Computed values

Compound, Symmetry, System, experimental value, Method, Remark, Result
bromine pentafluoride, No. 2, -, -, HSE06, -, calculated minimum direct energy gap 5.54 eV
zinc titanium nitride, No. 122, -, -, r2SCAN, -, electron effective mass 0.73 m_e
Cr2 O5 P1, No. 15, -, -, r2SCAN+U, -, formation enthalpy -2.3 eV/atom
1L-ZrS3/1L-phosphorene, -, -, -, r2SCAN+rVV10 with HSE06 band edges, this method failed a lab check: barrier for holes, E_v(bottom layer) - E_v(top layer) 1.247 eV
Ga2 S2 Sb1, No. 143, -, -, HSE06, -, calculated minimum direct energy gap 1.50 eV; calculated electronic band gap E_g with SOC included 1.24 eV
As1 Ba1 Ca1 Mg1 Sb1, No. 36, at 300 K, -, r2SCAN+rVV10, -, median MFP of heat-carrying phonons 29 nm; κ-weighted median phonon speed 2.1 km s⁻¹; median lifetime of heat-carrying phonons 12 ps
Hf4 Mo1 Zr1, No. 12, -, -, r2SCAN, -, avg. Bader charge (Hf) 0.32 e; avg. Bader charge (Zr) 0.41 e; avg. Bader charge (Mo) -1.69 e
Bi2 Ge1 O5, No. 36, vacant Bi site, -, r2SCAN with HSE06 band edges, further charges may be stable, unpaired electron count at charge +3 2; unpaired electron count at charge +2 1; unpaired electron count at charge +1 2; unpaired electron count at charge -3 0.00
Bi3AsTe3, P21/m, I on Te's site, -, a hydrogen-like model (on r2SCAN+rVV10's band mass), a hydrogen-like estimate, "donor level below the CBM (HSE06) 0.00 eV; deepest defect energy level above the VBM or below the CBM, whichever is closer (DFT-HSE06) 0.00 eV"
indium niobate, No. 12, -, InNbO4 (P2/c): volume 11.96 Å³/atom (diffraction), r2SCAN, -, mean atomic volume 14 Å^3/atom
potassium oxalate, No. 55, -, -, r2SCAN, -, percentage lattice strain Δa/a at 1% volume dilatation 0.23; relative change in lattice constant b (%) for a volume expansion of 1% 0.28; axial strain ε_c (%) at a volume strain of 1% 0.49
B1 cesium hydride, -, -, refractive index 1.28 (at 589 nm), r2SCAN and r2SCAN+rVV10, -, optical permittivity ε_opt 2.93; ionic dielectric constant 5.14; optical refractive index 1.71; birefringence δ 0.000; electronic zero-frequency reflectivity R(0) 0.069; optical polarizability 5.82 Å³ per formula unit
Ir1 Pd5 V2, No. 38, -, -, r2SCAN, -, formation enthalpy -0.3 eV/atom
As1 Bi1 Se3, No. 160, at 2 GPa, -, HSE06+D3(BJ), -, calculated band gap 0.4 eV
As2 Cd1 O7 Pb1, No. 2, -, -, r2SCAN, -, E_hull 0.0 meV per atom; E_coh 4.12 eV/atom; density 6.29 g/cm³; formation energy E_f calculated with spin–orbit coupling (SOC) -1.403 eV/atom
Mg1 Mo1 N2, No. 160, -, -, r2SCAN, -, density 6.32 g/cm³; decomposition energy (negative if stable) 39 meV per atom; E_coh 5.26 eV/atom
GaS monolayer/NiAl (110) interface, -, -, -, r2SCAN+rVV10, -, unrelaxed work of adhesion 0.269 J/m²; interface distance d 3.64 Å; WF of the contact 4.86 eV; shift of the vacuum level caused by the 2D overlayer -0.213 eV
C12H26S2, P-1, -, -, r2SCAN with spin–orbit coupling, -, energy separation of the spin-split valence bands 0.00 meV; α (VB spin splitting) 0.00 eV Å; conduction-electron spin splitting 0.00 meV; conduction-band spin-splitting coefficient α 0.00 eV Å
TlPdSe, C2/m, -, -, r2SCAN+rVV10, -, "6s orbital population per Tl atom (occupied states) 1.7; thallium 6s band centre (filled states only, Fermi level at zero) -5.56 eV; 6p orbital population per Tl atom (occupied states) 1.2; 4d orbital population per Pd atom (occupied states) 9.1; palladium 4d band centre (filled states only, Fermi level at zero) -2.89 eV; 4p orbital population per Se atom (occupied states) 4.4"
ε-tetramanganese nitride, -, at 3 GPa, Mn4N (Pm-3m) at ambient pressure: saturation moment per atom 0.24 μB (net moment per unit cell of Mn4N), AM05, doubtful, magnetic moment per atom 0.3 μB per atom
monoclinic Pt3Si (110) on top of cubic BaO (100), -, -, -, r2SCAN+rVV10, -, shortest interatomic distance across the interface 1.66 Å; interface dipole barrier 3.18 eV
cubic silicon pyrophosphate, No. 205, -, -, r2SCAN+D3, -, formation enthalpy -2.5 eV/atom
OsPS, P21/c, -, -, HSE06 with spin–orbit coupling, -, "undoped Seebeck coefficient along the best-conducting direction at 900 K -216 uV/K; Seebeck coeff. (intrinsic, 2nd most conductive direction, 900 K) 550 uV/K; undoped Seebeck coefficient along the third-best conducting direction at 900 K -256 uV/K"
Ca2AlGeP, P21/m, at 300 K, -, r2SCAN, -, upper cut-off frequency enclosing 50% of the integrated spectral thermal conductivity κ(ω) 49 cm^-1; upper cut-off frequency enclosing 90% of the integrated spectral thermal conductivity κ(ω) 159 cm^-1
Ni1 P4 Si4, No. 1, -, -, r2SCAN, -, G 68.1 GPa; Young modulus 166 GPa; Poisson's ratio ν 0.22; density 3.22 g/cm³; bulk modulus 97.3 GPa; A^U 0.53
MnB, Cmcm, -, "MnB (Pnma): band gap 0 eV (a metal, no gap)", WC, -, calculated band gap 0.0 eV
Ba1 P1 Rh1 Sr1, No. 38, -, -, r2SCAN+rVV10, -, avg. Bader charge (Ba) 1.09 e; avg. Bader charge (Sr) 1.32 e; avg. Bader charge (Rh) -1.05 e; avg. Bader charge (P) -1.37 e
Sc3In3AlN7, R3m, -, -, r2SCAN, -, minimum optical phonon frequency ω_min at the Γ point (imaginary modes negative) 68.54 cm^-1; average ε_∞ 8.220; long-wavelength refractive index n_∞ averaged over polarisation directions 2.867
InPaBr6, C2/m, -, -, r2SCAN+rVV10 shifted to the HSE06 gap, -, calculated onset energy in excess of the band gap E_g 0.39 eV; lowest photon energy with direct absorption coefficient α_dir ≥ 10 μm⁻¹ 3.14 eV; 589 nm absorption coefficient due to k-conserving transitions 0.00 per μm; ideal solar cell efficiency for a 0.5 μm thick absorber with direct absorption only 6.9 %
C1 S3 Se3 Y8, No. 166, -, -, r2SCAN, -, "ε″ (interband, 0.5 eV) 42; ε″ (interband, 0.75 eV) 30; ε″ (interband, 1 eV) 24; ε″ (interband, 1.25 eV) 19; ε″ (interband, 1.5 eV) 15; ε″ (interband, 2 eV) 6.2"
Ag2 Si2 Sr1, No. 139, -, -, r2SCAN, -, Eliashberg coupling constant λ 0.26; share of the total EPC constant due to the three lowest-frequency phonon branches 21 %; superconducting transition temperature 0.00 K; anisotropic T_c 0.00 K; renormalized Sommerfeld coefficient γ_0(1 + λ_ep) 4.1 mJ/(K² mol of formula units); sum of the spin-up and spin-down DOS at the Fermi energy 0.28 per eV per atom
bixbyite indium oxide, No. 206, F interstitial neighboring a Ga-for-In substitution, -, PBE0, Ga_In–F_i(+1) can rearrange into a lower defect; Ga_In–F_i(+1) is lower with its parts further apart; Ga_In–F_i can rearrange into a lower defect, E(+/0) - E_VBM 0.64 eV